First-principles data

Calculations on SrCa2O3 (Immm) with r2SCAN meta-GGA yield a shear modulus of 72 GPa and a Young modulus of 176 GPa. Calculations on SrO(100) covered by Ag3Sn(100) with r2SCAN+rVV10 yield a smallest cross-interface atomic separation of 2.13 Å and an interface dipole barrier of 1.81 eV. With r2SCAN+U, we obtain for monoclinic Ca2CoF6 (P21/c, monoclinic) a linear pressure coefficient of Eg of -22.5 meV/GPa, a calculated change in band gap per unit volumetric strain of 0.76 eV, a calculated volume deformation potential of the minimum direct band gap of 0.76 eV, a logarithmic volume derivative of the magnetic moment of -0.02 and a bulk modulus of 33.8 GPa. Calculations on tetragonal Lu2Si2O7 (P43212, tetragonal) with GW (G0W0@r2SCAN) yield a calculated band gap Eg of 8.01 eV. In experiments on Lu2Si2O7 (C2/m), the optical gap is 7.15 eV (10 K, exciton peak in synchrotron VUV luminescence excitation). With HISS+SOC, we obtain for cubic ordered Sr0.25Ca0.75O (Pm-3m, cubic) a calculated lowest direct bandgap of 5.835 eV. Calculations on NaTaO3 (Fd-3m) with MACE-MPA-0+D3(BJ) (machine-learned potential) yield a formation enthalpy of -2.74 eV/atom. Measurements on NaTaO3 (orthorhombic perovskite, Pnma) find a formation enthalpy of -1378 kJ/mol (powder, 298 K, oxide melt solution calorimetry with thermochemical cycle). Calculations on orthorhombic Dy2Tl (Pmmn, orthorhombic) with r2SCAN meta-GGA yield an unscreened plasma frequency of 1.95 eV, a vF,rms of 3.01 ×10⁵ m/s, a ρλ of 41.5 ×10⁻¹⁶ Ω m², a plasma frequency along the direction where it is lowest of 1.83 eV, a largest principal value of ωp of 2.03 eV and a ρ0λ along the best axis of 38.8 ×10⁻¹⁶ Ω m². Calculations on 71.8SiO2·17.6B2O3·10.6ZrO2 glass with r2SCAN+rVV10 (remark: a learned potential made the glass) yield a vibrational specific heat (harmonic, T = 100 K) of 0.271 kJ/(kg K), a vibrational specific heat (harmonic, T = 150 K) of 0.408 kJ/(kg K), a vibrational specific heat (harmonic, T = 200 K) of 0.525 kJ/(kg K), a vibrational specific heat (harmonic, T = 250 K) of 0.624 kJ/(kg K), a vibrational specific heat (harmonic, T = 300 K) of 0.709 kJ/(kg K) and a vibrational specific heat (harmonic, T = 400 K) of 0.842 kJ/(kg K). Calculations on monoclinic NbVO4 (P21/c, monoclinic) with r2SCAN+U yield an E above hull of 15 meV/atom and a volumetric mass density of 5.17 g cm⁻³. Calculations on a F substitutional on S (FS) in monoclinic CuAlTeS (Cc, monoclinic) with r2SCAN with HSE06 band edges yield a transition level ε(+/-) measured from the VBM of 1.40 eV and a transition level ε(+/-) measured down from the CBM of 1.08 eV. Calculations on YNiCu (Pmma) (+1% biaxial strain in the (100) plane) with r2SCAN meta-GGA yield a V/N of 17.8 Å³/atom. Calculations on monoclinic Ca4O3F2 (C2/m, monoclinic) (at 600 kelvin) with r2SCAN meta-GGA yield a frequency below which phonons contribute 50% of κL of 92 cm^-1 and a frequency below which phonons contribute 90% of κL of 228 cm^-1. Calculations on monoclinic Mn2NbTe3 (P21/m, monoclinic) with r2SCAN+rVV10 yield an E above hull of 93 meV/atom, an atomization energy per atom of 3.99 eV/atom, a volumetric mass density of 6.07 g cm⁻³ and a formation enthalpy with spin-orbit coupling of -0.447 eV/atom. With r2SCAN meta-GGA, we obtain for tetragonal La2Rh2Sb (P4/mbm, tetragonal) a mean imaginary dielectric constant ε₂ due to interband transitions at wavelengths of 800 to 2500 nm of 31. With HSE06 hybrid DFT, we obtain for tetragonal Na5YW4O16 (I41/a, tetragonal) a calculated band gap Eg of 6.19 eV. Calculations on tetragonal Ca8H2As4O (I4/mmm, tetragonal) with r2SCAN meta-GGA yield a conduction-band effective mass of 0.91 m0. Calculations on orthorhombic SrIn2S4 (Cmcm, orthorhombic) with r2SCAN meta-GGA yield a magnitude of CQ(In) of 250 MHz and a frequency of the uppermost In NQR line of 41.6 MHz. Calculations on TiO2(100) (P42/mnm) covered by BaAg2(112) with r2SCAN+rVV10 (remark: this method failed a lab check: work of separation) yield a work of separation of 1.19 J m-2. Calculations on the (010) surface plane of monoclinic Sr2GeO4 (P21/c, monoclinic) (terminated by half a plane of Sr over O) with r2SCAN meta-GGA yield a surface energy of 0.89 J m-2. With r2SCAN meta-GGA, we obtain for orthorhombic CaB2C6 (Fmm2, orthorhombic) (at 300 kelvin) a lattice heat conductivity of 56 W m-1 K-1, a lattice thermal conductivity without isotope scattering of 63 W m-1 K-1, a lattice thermal conductivity at a grain size of 100 nm of 40 W m-1 K-1, a lattice thermal diffusivity of 35 mm²/s, a heat capacity at constant volume (Cv) of 1.60 MJ/(m³ K) and a specific-heat-weighted anharmonic phonon linewidth in percent of frequency of 0.94. With r2SCAN meta-GGA, we obtain for orthorhombic Y5In2O2 (Imma, orthorhombic) a λep⟨(ħω)²⟩ of 131 meV² and a logarithmic average phonon frequency ω_log in r2SCAN, including any spin-orbit correction of 12.2 meV. With r2SCAN+rVV10, we obtain for 37.3ZnO·18Ga2O3·15.3In2O3·29.3SnO2 glass (remark: a learned potential made the glass) a gravimetric density of 6.046 g cm⁻³, a Young modulus of 112.992 GPa, a mean cation coordination number of 4.992, an average bond length of 2.024 Å and a formation energy per atom of -1.782 eV/atom. Calculations on monoclinic ordered Mg0.5Cd0.5Se (Cm, monoclinic) with r2SCAN + SOC yield a valence-band split-off energy of 0.36 eV, a magnitude of the valence-band spin splitting of 0.00 meV, a VB spin-splitting coefficient α of 0.08 eV Å and a spin-splitting energy ΔE (CB) of 0.00 meV. With r2SCAN+rVV10, we obtain for rhombohedral La8Sb4AsTe3 (R-3m, rhombohedral) a resistivity–mean free path product along the worst axis of 26.5 ×10⁻¹⁶ Ω m².